Laboratory data

- Ba3NdRu2O9 (P63/mmc, Z = 2, diffraction): volume of the conventional unit cell (measured) 448.8 Å³
- BaCaAlF7 (P2/c, 40 atoms per cell, 293 K, diffraction): volume of the conventional unit cell (measured) 543.6 Å³
- W (bcc, Im-3m, 2 atoms per cell): volume of the conventional unit cell (measured) 31.64 Å³
- H4C5O2 (Pna21, Z = 4, 150 K, diffraction): volume of the conventional unit cell (measured) 441.8 Å³
- GdAg (CsCl type, Pm-3m, Z = 1, X-ray diffraction): volume of the conventional unit cell (measured) 48.53 Å³
- CuCSN (R3m, hexagonal axes, Z = 3, powder X-ray diffraction): volume of the conventional unit cell (measured) 211.9 Å³
- KSiH3 (Pnma, 20 atoms per cell, diffraction): volume of the conventional unit cell (measured) 325.2 Å³
- EuZn2P2 (trigonal CaAl2Si2-type, P-3m1, 5 atoms per cell, 300 K, powder XRD Rietveld refinement): volume of the conventional unit cell (measured) 101.4 Å³
- K2O (C1, Fm-3m, 12 atoms per cell): volume of the conventional unit cell (measured) 263.4 Å³
- Ag2MoO4 (H1_1 (spinel type), Fd-3m, 56 atoms per cell, diffraction): volume of the conventional unit cell (measured) 799.2 Å³
- C (hexagonal graphite, P63/mmc, 4 atoms per cell, neutron diffraction): volume of the conventional unit cell (measured) 35.29 Å³
- W3P (α-V3S type, I-42m, 32 atoms per cell): volume of the conventional unit cell (measured) 466.5 Å³
- C9H6FeO8 (P-1, 48 atoms per cell, 100 K, diffraction): volume of the conventional unit cell (measured) 566.8 Å³
- TbNi2P2 (I4/mmm, 10 atoms per cell): volume of the conventional unit cell (measured) 140.1 Å³
- MnRhBi3 (orthorhombic layered, Cmmm, Z = 4, 293 K, powder X-ray diffraction): volume of the conventional unit cell (measured) 499.7 Å³
- CsTaPS6 (P21/c, Z = 8, 293 K, diffraction): volume of the conventional unit cell (measured) 1903 Å³